r2SCAN+U run on orthorhombic Cr5Ba6SiO16 in Pmn21 finished: maximum local moment m_max = 2.37 Bohr magnetons, μ_0M_s = 0.00 T, energy advantage of parallel spin alignment over the best alternative arrangement = -82 meV per magnetic atom
HSE06+D3 run on orthorhombic InTlI2 in Amm2 finished: heat of formation = -0.58 eV per atom
hybrid DFT (HSE06) run on SrV2O6 in C2/m finished: calculated band gap = 4.42 eV
DFT (PBEsol) run on hexagonal Nb2CN in P-6m2 finished: V/N = 10.9 Å3/atom
r2SCAN+rVV10 run on tetragonal NiMnTiSb in P4/nmm finished: V/N = 14.9 Å3/atom
r2SCAN+rVV10 run on orthorhombic ZrUO5 in Cmcm finished: magnetic moment per atom = 0.00 μB/atom
r2SCAN+rVV10 run on cubic ZrO2 in Fm-3m finished: shear modulus of elasticity = 117 GPa, Young's modulus E = 306 GPa [experiment: Young's modulus 200 GPa (cubic, ceramic, 293 K); ZrO2 (monoclinic, P21/c): shear modulus 96 GPa (polycrystal, 298 K)]
DFT (r2SCAN) run on rhombohedral BiAgS2 in R-3m finished: heat of formation = -0.31 eV per atom [experiment: BiAgS2 (phase not stated): formation enthalpy -118.6 kJ/mol (298 K, EMF)]
MACE-MPA-0 (machine-learned potential) run on alpha-GeTe, at 0.5 GPa finished: V/N = 28.1 Å3/atom [experiment: GeTe (Fm-3m) at ambient pressure: volume 27.27 Å³/atom (diffraction)]
LAK run on cubic V3Si (remark: doubtful: it includes the strain energy of another functional's geometry) finished: heat of formation = -0.46 eV per atom [experiment: formation enthalpy -154.9 kJ/mol (cubic)]
DFT-LDA run on 2H-GaP finished: hole effective mass (harmonic mean over directions) = 0.251 m₀ [experiment: GaP (cubic, F-43m): hole mass 0.6 m_e]
DFT (r2SCAN) run on ThBeB in P63/mmc finished: V/N = 15.5 Å3/atom
HSEsol run on tetragonal BeZn2MgTe4 in P-42m finished: calculated smallest valence-to-conduction band separation at the same k-point = 2.59 eV, calculated density = 5.08 g/cc, energy relative to competing phases = 36 meV atom⁻¹
DFT (PBE) run on trigonal Al2InScN4 in P3m1, -0.75% biaxial strain in the (11-20) plane finished: low-frequency dielectric constant = 11.1
DFT (PBEsol) run on orthorhombic TiZrPbSnO6 in Imm2 finished: direction-averaged optical dielectric constant = 6.898, static refractive index n(0) averaged over directions = 2.626
DFT (PBEsol) run on AlB2-type TiB2, +1.2% uniaxial strain along [1-100] finished: unit cell dimension a = 3.044 Å, lattice parameter c = 3.177 Å, calculated density = 4.555 g/cc, average distance from each atom to its closest neighbor = 1.952 Å, shortest Ti–neighbor distance in the first coordination shell = 2.360 Å, longest Ti bond length in the first coordination shell = 2.374 Å [experiment: unstrained TiB2 (P6/mmm): a = 3.03 Å, density 4.5 g/cm³ (whisker)]
GLLB-SC run on tetragonal B2NP in I-42d, +0.5% biaxial strain in the (110) plane (remark: doubtful) finished: electron effective mass = 0.36 m₀
DFT (PBEsol) run on ZnO, +2.25% uniaxial strain along [0001] finished: unit cell dimension a = 3.207 Å, lattice parameter c = 5.333 Å, calculated density = 5.691 g/cc, average distance from each atom to its closest neighbor = 1.974 Å, shortest Zn–neighbor distance in the first coordination shell = 1.974 Å, longest Zn bond length in the first coordination shell = 1.982 Å [experiment: unstrained ZnO (P63mc): a = 3.25, c = 5.204 Å (bulk), density 5.61 g/cm³ (bulk)]
DFT (r2SCAN) run on monoclinic CrVO5P in C2/c finished: calculated density = 4.06 g/cc, energy relative to competing phases = 11 meV atom⁻¹, energy of cohesion = 5.67 eV per atom
PET-MAD-S 1.6 (machine-learned potential) run on RbCaSb in P4/nmm finished: heat of formation = -1.00 eV per atom
PET-OMat-S (machine-learned potential) run on cubic SrF2 in Fm-3m (remark: without LO-TO splitting) finished: highest-frequency Γ mode without LO–TO splitting = 271 1/cm [experiment: highest zone-centre phonon 383 cm⁻¹ (fluorite, 300 K)]
rev-vdW-DF2 run on Tl2O in R-3m finished: V/N = 23.7 Å3/atom [experiment: volume 22.51 Å³/atom (diffraction)]
DFT (r2SCAN) run on monoclinic MgP2O6 in C2/c finished: calculated density = 2.98 g/cc, energy relative to competing phases = -41 meV atom⁻¹, energy of cohesion = 5.43 eV per atom [experiment: MgP2O6 (amorphous): density 2.43 g/cm³ (melt-quenched glass)]
DFT (PBEsol) run on tetragonal Cd2STe in P-4m2 finished: frequency of the lowest Γ-point optical mode (negative values denote imaginary frequencies) = 41.01 1/cm, mean κ_lat (T = 300 K) = 4.327 W/m·K, lattice contribution to the thermal conductivity normal to the c axis at 300 K = 4.671 W/m·K, c-axis lattice thermal conductivity at 300 K = 3.639 W/m·K, lattice thermal conductivity (κ_xx + κ_yy + κ_zz)/3 at 300 K with one isotope per element = 4.390 W/m·K
DFT (PBE) run on tetragonal W2TaNb in P4/mmm finished: Debye temperature (elastic) = 293.5 K
DFT (PBEsol) run on trigonal HfSiC2 in P3m1, +0.8% biaxial strain in the (0001) plane finished: calculated band gap = 1.35 eV
DFT (r2SCAN) run on cubic CdTi3C in Pm-3m, on the lattice of Ti3AlC finished: DOS within ~0.2 eV of E_F = 0.650 states/eV per atom
hybrid DFT (HSE06) run on PtSe2, 2D form, two layers, parallel, Se over Pt finished: calculated direct band gap = 1.688 eV
DFT (PBE) run on tetragonal Ga2MgSe4 in I-4 finished: magnetic moment per atom = 0.00 μB/atom
DFT (r2SCAN) run on Ti4Mn4H in P4/mmm finished: calculated density = 5.86 g/cc, energy of cohesion = 3.93 eV per atom, D(E_F) = 0.89 per eV per atom
r2SCAN, for the best-conducting or the mean polarisation run on tetragonal PdSrN in P42/mmc finished: E_pl of the lowest plasmon mode (best-conducting or average polarization) = 12.05 eV
DFT (PBEsol) run on cubic Ag3Li in Pm-3m finished: S-wave velocity of the polycrystalline material = 1.873 km s⁻¹, Debye temperature (elastic) = 248.8 K